Simulation summary

magnesium sesquicarbide (No. 12) (+3% biaxial strain in the (100) plane, other dimensions held) was studied in HSE06 hybrid DFT (remark: without LO-TO splitting), where its highest phonon wavenumber at q = 0 (without LO–TO splitting) equals 1700 cm⁻¹.
Au2CsF7 (001) (No. 15) (6.3 Å film) was studied in HSE06 hybrid DFT, where its average nearest-neighbor distance ⟨d_NN⟩ equals 2.024 Å, its slab thickness between the outermost nuclei equals 5.913 Å and its shortest interatomic distance d_min equals 1.884 Å.
Ga3ZnNi4Sc2 (No. 115) was studied in r2SCAN meta-GGA, where its d_NN(Ni–Ga) equals 2.32 Å, its d_NN(Ni–Zn) equals 2.46 Å and its d_NN(Sc–Ni) equals 2.77 Å.
Within DFT-LDA, Ti2SiC (No. 123) (-1% uniaxial strain along [100]) is found to have a lowest zone-center optical phonon frequency (negative if imaginary) of 73.68 cm⁻¹.
Ga2Ca5As6 (010) (No. 55) was studied in r2SCAN+rVV10, where its surface energy σ equals 0.97 J/m².
SiO2(100) [P41212]/tetragonal Sr2ZnN2(110) was studied in r2SCAN+rVV10, where its d_min (film–substrate) equals 1.68 Å.
OsBiSe (No. 14) was studied in r2SCAN meta-GGA, where its electron effective mass m_n* (density of states) equals 2.4 mₑ, its effective conduction band density of states (300 K) equals 9.4e+19 cm⁻³, its energy of the next conduction band above the lowest one equals 0.00 eV, its effective hole mass equals 0.81 mₑ, its density of states effective mass of holes equals 1.7 mₑ and its 300 K effective density of valence-band states N_V equals 5.4e+19 cm⁻³.
Sn8Ni3La4 (No. 25) was studied in r2SCAN meta-GGA, where its single-crystal elastic constant C11 equals 116 GPa, its single-crystal elastic constant C12 equals 39.2 GPa, its single-crystal elastic constant C13 equals 55.4 GPa, its single-crystal elastic constant C22 equals 140 GPa, its single-crystal elastic constant C23 equals 54.9 GPa and its single-crystal elastic constant C33 equals 101 GPa.
Ba3Fe2ZrO9 (P-3m1) was studied in r2SCAN+U, where its number of 5p electrons per barium atom in filled states equals 5.9, its centre of gravity of the occupied Ba 5p states with respect to the Fermi energy equals -10.19 eV, its number of 3d electrons per iron atom in filled states equals 5.6, its centre of gravity of the occupied Fe 3d states with respect to the Fermi energy equals -5.74 eV, its number of 4d electrons per zirconium atom in filled states equals 1.9 and its centre of gravity of the occupied Zr 4d states with respect to the Fermi energy equals -3.05 eV.
Within vdW-DF3-opt2, InCsCl3 (No. 87) is found to have a volume per atom of 31.3 Å^3/atom.
Within r2SCAN+rVV10, KMgAlSb2 (C2/m) is found to have a mean energy of the filled antimony 5p states measured from the valence band edge of -1.95 eV.
Within r2SCAN meta-GGA, AlCu2BSe4 (No. 82) is found to have a piezoelectric stress coefficient e_33 maximized over crystal orientation of 0.09 C m⁻², a longitudinal d_max of 1.1 pC/N, a max. piezo charge constant d (shear mode) of 3.8 pC/N, a magnitude of the hydrostatic piezoelectric strain constant of 0.0 pC/N, a longitudinal g_max of 13.2 mV m/N and a (k_t²)_max of 0.1 %.
Within HSE06 hybrid DFT, the (111) surface of Ca6Sn2O (Fm-3m) (5.6 Å film) is found to have a theoretical band gap of 0.00 eV.
vanadium aluminum carbide MAX phase (at 300 K) was studied in r2SCAN meta-GGA, where its median group velocity of heat-carrying phonons along the direction of lowest thermal conductivity equals 2.1 km/s and its τ_median of heat carriers along the axis of smallest κ equals 22 ps.
Within r2SCAN meta-GGA, fluorite-type CoSi2 (Fm-3m) is found to have a volume per atom of 12.5 Å^3/atom. Experiment gives CoSi2 (Fm-3m) a volume of 12.87 Å³/atom (diffraction).
hexagonal Li3P(0001) contacted by cubic TiN(100) was studied in r2SCAN+rVV10 with HSE06 band edges (remark: this method failed a lab check: a barrier's change between two metals on one substrate), where its E_c − E_F at the interface equals -0.218 eV and its E_F − E_v at the interface equals 1.50 eV.
lead carbonate (No. 155) (on the lattice of BaCO3) was studied in HSE06+BSE, where its binding energy of the first direct exciton equals 0.744 eV, its lowest optically allowed excitonic transition energy equals 3.638 eV and its index of refraction n at a wavelength of 589 nm accounting for electron-hole attraction equals 2.138. In experiments on unstrained PbCO3 (cerussite, Pnma), the refractive index is 1.98 (at 589 nm, mean over polarisations).
Within r2SCAN meta-GGA, Zn3Cu2Sr (No. 191) is found to have a mean formation energy of a set of vacancies of 0.99 eV.
IrBiAc2O8 (No. 2) was studied in r2SCAN meta-GGA, where its unsigned on-site spin magnetic moment (Ir, w/ SOC) equals 0.76 μ_B.
Within HSE06 hybrid DFT, half-Heusler PdScSb (110) (No. 216) (PdScSb termination above PdScSb, from the bulk band edges) is found to have a surface EA of 3.47 eV.
Within r2SCAN+rVV10 with HSE06 band edges, cubic ZnAl2O4(100) grown on cubic Ge(100), fit 2 is found to have a valence band offset E_v(ZnAl2O4) − E_v(Ge) of -3.43 eV and a conduction band offset E_c(ZnAl2O4) − E_c(Ge) of 1.94 eV.
Within r2SCAN+rVV10, Hg2AgBSe4 (No. 82) is found to have an electron effective mass m* of 0.04 mₑ.
Within r2SCAN+U, NiMg2Tl3F9 (No. 164) is found to have a ΔE_hull of 2 meV atom⁻¹, a density of 7.25 g/cm³ and a SOC-corrected formation energy of -2.739 eV per atom.
santarosaite (copper metaborate) was studied in DFT-LDA (remark: of the electrons alone, at long wavelengths), where its optical refractive index equals 2.46 and its n_max − n_min equals 0.335. In the lab, CuB2O4 (I-42d) shows a refractive index of 1.75 (at 589 nm) and a size of the birefringence of 0.0031 (at 800 nm, 293 K, static birefringence at the 1.55 eV probe energy).
Within r2SCAN+rVV10, Ga2Te2S (No. 9) is found to have a ΔE_hull of 52 meV atom⁻¹, a cohesive energy E_c of 3.31 eV per atom, a density of 4.93 g/cm³ and a SOC-corrected formation energy of -0.479 eV per atom.
Within r2SCAN+U+rVV10, Fe2(C2O4)(HPO4)2·4H2O (P21/c) is found to have a single-crystal elastic constant C11 of 55.2 GPa, a single-crystal elastic constant C12 of 28.8 GPa, a single-crystal elastic constant C13 of 18.5 GPa, a single-crystal elastic constant C22 of 76.9 GPa, a single-crystal elastic constant C23 of 32.5 GPa and a single-crystal elastic constant C33 of 89.2 GPa.
PtIr3V2 (No. 65) was studied in r2SCAN meta-GGA, where its net magnetization equals 0.24 μ_B/atom.
Within r2SCAN meta-GGA, Pd3Ba4 (No. 220) is found to have a ⟨q_Bader⟩(Ba) of 1.11 e and a ⟨q_Bader⟩(Pd) of -1.48 e.
non-crystalline Si67N33 (2.723 g/cm3) was studied in r2SCAN+rVV10 (remark: a learned potential made the glass; this method failed its lab check; its conductivities tend to be low), where its vibrational thermal conductivity at 600 K in the Allen–Feldman model equals 1.04 W/(m·K).
Within DFT (PBEsol), BeCd2S2Te (No. 119) is found to have a lowest zone-center optical phonon frequency (negative if imaginary) of 33.20 cm⁻¹.
Within r2SCAN meta-GGA, ordered BaMg0.5Zn1.5Au2 (No. 115) is found to have a d_NN(Au–Zn) of 2.65 Å, a d_NN(Mg–Au) of 2.73 Å and a d_NN(Ba–Au) of 3.43 Å.
Sc2BiO3F3 (No. 157) was studied in r2SCAN+rVV10, where its E_exf per unit area equals 53.7 meV/Å².